DFT results

FeNi (Pnma, No. 62) was studied in r²SCAN, where its electronic DOS at the Fermi energy equals 0.74 per eV per atom. Within r²SCAN, GdMgZn<sub>2</sub> (Fm-3m, No. 225) is found to have a volume-specific absorption cross-section σ<sub>abs</sub>/V of a small sphere in H₂O (400–700 nm) of 16 μm²/μm³ and a volume-specific absorption cross-section σ<sub>abs</sub>/V of a small sphere in H₂O (700–1350 nm) of 5.8 μm²/μm³. Within PBEsol+DMFT at 600 K with a fixed double counting, Hf<sub>3</sub>ZrCrFeAl<sub>6</sub> (Pm, No. 6) is found to have a magnetic-ion share of the DMFT DOS at the gap edge where that share is smaller (0 if gapless or if a wide band sets the gap) of 0.00 %. Within the Bethe-Salpeter equation (on r2SCAN's bands), (CH<sub>3</sub>NH<sub>3</sub>)<sub>2</sub>HgCl<sub>4</sub> (Cmce, No. 64) is found to have a Bethe-Salpeter binding energy E<sub>b</sub> of the first singlet exciton of 0.928 eV, a ΔE<sub>ST</sub> of 595.8 meV, an oscillator strength of the first bright exciton along its strongest polarization direction of 2.75 per nm³, a total oscillator strength of the first bright excitonic transition of 0.92 per nm³, an offset above S<sub>1</sub> of the lowest singlet exciton that is not optically dark of 721 meV and an energy offset ΔE of the lowest optically bright exciton from the lowest singlet state of 721 meV. Within HSE06+BSE, Ca2ScNbO6 (Fm-3m) is found to have an exciton binding energy (lowest direct state) of 0.485 eV and a refractive index at 589 nm including excitonic effects of 2.274. Within PET-OMAD-S (machine-learned potential), Mg<sub>2</sub>Ge<sub>4</sub>Te<sub>2</sub>SSe<sub>3</sub> (Cm, No. 8) is found to have a heat of formation of -0.48 eV per atom. Experiment gives ZnWO4 (P2/c) a bulk modulus of 145 GPa (wolframite, powder, high-pressure x-ray diffraction). Within LAK, Reuss's bound, as under hydrostatic pressure, zinc tungstate (P2/c, No. 13) is found to have a B<sub>0</sub> of 145 GPa. Within r2SCAN+rVV10, K5ThF9(001) (Cmc2_1) is found to have a surface energy γ of 0.47 J/m2. Within r²SCAN, MgAg<sub>3</sub>Sn (Cmcm, No. 63) is found to have a total magnetic moment per atom of 0.00 μB per atom. MgTi4O9 (C2/m) was studied in HSE, where its computed electronic band gap equals 4.05 eV. Within r2SCAN+rVV10, C22H34O4 (P-1) is found to have a Bader volume averaged over C sites of 8.3 Å³, a Bader volume averaged over H sites of 6.4 Å³ and a Bader volume averaged over O sites of 13.7 Å³. In3NAs2 (P3m1) (-1% biaxial strain in the (10-10) plane) was studied in HSE, where its computed electronic band gap equals 0.00 eV. SrLa<sub>2</sub>RhO<sub>6</sub> (P2<sub>1</sub>/c, No. 14) was studied in HSE, where its max abs(m) in Rh atomic spheres equals 0.60 μB. The 99Ru Mössbauer spectrum of HfTaRu<sub>2</sub> (Fm-3m, No. 225) was studied in r²SCAN, where its isomeric shift of ruthenium referred to Ru metal equals -0.07 mm/s and its Mössbauer quadrupole coupling of ruthenium equals 0.00 mm/s. Within r2SCAN+D3(BJ), HfSn<sub>3</sub>S<sub>3</sub>Se<sub>5</sub> (P3m1, No. 156) (+0.5% uniaxial strain along [11-20]) is found to have a mean transverse strain ε<sub>trans</sub> of -0.131 %. Within r²SCAN, YAlGeO<sub>5</sub> (C2/c, No. 15) is found to have a hole effective mass at 9° from [101] of 1.5 mₑ, a hole effective mass at 12° from [10−1] of 5.8 mₑ and an effective hole mass parallel to b of 6.7 mₑ. Within r2SCAN+rVV10, CdS(10-10) [P6<sub>3</sub>mc] on top of LiH(100) [Fm-3m] is found to have a W<sub>sep</sub> of 0.490 J/m2, a closest atomic contact across the interface of 1.95 Å and an interface dipole potential step ΔV of 1.58 eV. Within r2SCAN+SOC, Pt<sub>3</sub>V<sub>2</sub>S<sub>8</sub> (Pbam, No. 55) is found to have a hole-band spin splitting of 0.00 meV, a valence-band linear Rashba/Dresselhaus spin-splitting coefficient of 0.00 eV Å, a spin-orbit-induced spin splitting in the conduction band of 0.00 meV and a spin-splitting coefficient α<sub>CB</sub> of 0.00 eV Å. K2PuSnBr8 (P2/m) was studied in r2SCAN+rVV10, where its total magnetic moment per atom equals 0.00 μB per atom. Within r²SCAN, ordered Pd<sub>3</sub>In<sub>0.5</sub>Al<sub>0.5</sub> (P4/mmm, No. 123) is found to have a modulus of elasticity in shear of 42.8 GPa, a Young's modulus of 118 GPa, a transverse contraction ratio of 0.38, a calculated density of 10.6 g/cm3, a bulk modulus of elasticity of 170 GPa and a universal anisotropy index A^U of 3.1. Within HSE, a substitutional P impurity at the Si site in amorphous HfSiO<sub>4</sub> (remark: this method missed its lab check; a learned potential made the glass) is found to have a standard deviation over sites of the vertical charge transition level above the VBM, charge 0 to +1 of 0.62 eV, a standard deviation over sites of the vertical charge transition level above the VBM, charge 0 to -1 of 0.39 eV and a standard deviation over sites of the vertical charge transition level above the VBM, charge -1 to 0 of 0.40 eV. Within r2SCAN+U+rVV10, Tl2MoBr4Cl2 (C2/m) is found to have a computed electronic band gap of 0.64 eV. The complex formed by interstitial F and a substitutional O impurity at the F site in fluorite calcium fluoride was studied in HSE, where its acceptor ionization energy (0/-1) equals 3.88 eV and its trap depth E<sub>c</sub> − E<sub>t</sub> (0/-1) equals 5.58 eV. Within r2SCAN+U, VP4O12 (Pbcn) is found to have an electron effective mass along the c axis of 5.5 mₑ. ordered Sn<sub>0.5</sub>Ge<sub>0.125</sub>Si<sub>0.375</sub> (Amm2, No. 38) was studied in HSE, where its computed minimum vertical band gap equals 0.548 eV. Within B3LYP, Ru2OsP12 (P1) (remark: doubtful: it includes the strain energy of another functional's geometry) is found to have an energy of mixing ΔE<sub>mix</sub> (reference states: OsP<sub>4</sub> and RuP<sub>4</sub>, both in space group P-1) of 0.659 meV per atom. BaMn<sub>3</sub>(P<sub>2</sub>O<sub>7</sub>)<sub>2</sub> (P2<sub>1</sub>/c, No. 14) (at 600 K) was studied in r2SCAN+U, where its lattice heat conductivity equals 1.4 W/m-K, its isotopically pure κ<sub>ph</sub> equals 1.4 W/m-K, its lattice thermal conductivity at a crystallite size of 100 nm equals 1.3 W/m-K, its lattice heat diffusivity equals 0.49 mm²/s, its constant-volume heat capacity equals 2.83 MJ/(m³ K) and its heat-capacity-weighted anharmonic linewidth (% of frequency) equals 4.5. CoV<sub>3</sub>O<sub>8</sub> (P1, No. 1) was studied in r2SCAN+U, where its average cobalt spin moment with its induced spin polarisation included equals 3 μB. Holes in SrAgSeF (P4/nmm) was studied in r2SCAN+SOC, where its peak relaxation-time-normalized power factor at room temperature with S at least 100 μV K⁻¹ in absolute value equals 7.9 ×10¹⁰ W/(m K² s). Bi4SnTe7 (P-3m1) (at 300 K) was studied in r2SCAN+rVV10, where its phononic part of the thermal conductivity for heat flow along the crystallographic a axis equals 1.6 W/m-K, its b-direction phonon thermal conductivity k<sub>ph</sub> equals 1.6 W/m-K and its κ<sub>L</sub> along c equals 0.57 W/m-K. CaFe2O4-type strontium indate was studied in r2SCAN shifted to the HSE06 gap, where its refractive index along the a axis at 589 nm equals 2.01, its n (E ∥ b, λ = 589 nm) equals 2.04 and its n<sub>c</sub>(589 nm) equals 2.01. A neutral vacant Gd site in gadolinia (Ia-3, No. 206) (site 24d at 0.28 0 0.25, Gd-rich) was studied in r²SCAN, where its E<sub>form</sub> equals 13.23 eV.